Simulation summary

At the DD-r2SCANH with spin-orbit coupling level, cubic GeS2 (#227) shows a DD-r²SCANH direct–fundamental gap difference Eg,dir − Eg of 0.27 eV.
According to r2SCAN+rVV10, triclinic C13H16F3NO (#2) has a main component Vzz of the EFG tensor at O of -14.8 ×10²¹ V/m², a ηQ(O) of 0.30, a modulus of the oxygen nuclear quadrupole coupling e²Qq/h of 9.14 MHz, an O NQR frequency ν_NQR (highest line) of 2.70 MHz, a main component Vzz of the EFG tensor at N of -7.53 ×10²¹ V/m² and a ηQ(N) of 0.41.
At the r2SCAN level, a neutral O vacancy (V_O) in tetragonal Ba2SrLaRu2Nb2O12 (#134) (O-rich) shows an energy of formation of 5.01 eV.
At the r2SCAN level, cubic copper manganese chromium sulfide (CuMnCr4S8) (#216) shows a reflectivity at 450 nm of 34 %, a reflectivity at 550 nm of 33 %, a reflectivity at 633 nm of 33 % and a reflectivity at 650 nm of 33 %.
According to r2SCAN+rVV10 with HSE06 band edges, F on Te's site in Rb2TbScTe4 (P2/m) (site 2m at 0.24 0 0.7, in the growth that favours it most) has a formation energy at the VBM for charge state +1 of -0.29 eV and a formation energy at the VBM for charge state 0 of 1.37 eV.
According to r2SCAN, hexagonal indium gallium sulfide (InGaS3) (#194) has a formation enthalpy of -0.67 eV per atom.
According to r2SCAN, amorphous ITZO (Sn:In:Zn = 42:33:25) (remark: a learned potential made the glass) has a static relative permittivity εr of 14.497.
At the r2SCAN level, orthorhombic Ca3NbAs3O (#62) shows an effective hole mass parallel to a of 0.92 m_0, a mh* along b of 3.4 m_0 and a mh* along c of 3.6 m_0.
According to PET-OMat-S (machine-learned potential), monoclinic ZrO2 (#14) (-2.4% uniaxial strain along [010]) has a volume of 11.9 A^3/atom. When unstrained ZrO2 (P21/c) is measured, the volume is 11.88 Å³/atom (diffraction).
According to HSE06, interstitial Bi in Ba2MgBi2 (Cmc21) (remark: further charges may be stable) has an E(2+/0) - E_VBM of 0.24 eV, an E_CBM - E(2+/0) of 0.72 eV, an E(0/-) - E_VBM of 0.50 eV and an E_CBM - E(0/-) of 0.46 eV.
At the HSE06 level, Nb8Au (I4/mmm) shows a volume of 17.8 A^3/atom.
At the PBEsol level, tetragonal Ir-Pd-Zn compound Ir2PdZn4 (#139) (remark: without LO-TO splitting) shows a highest phonon wavenumber at q = 0 (without LO–TO splitting) of 265 cm⁻¹.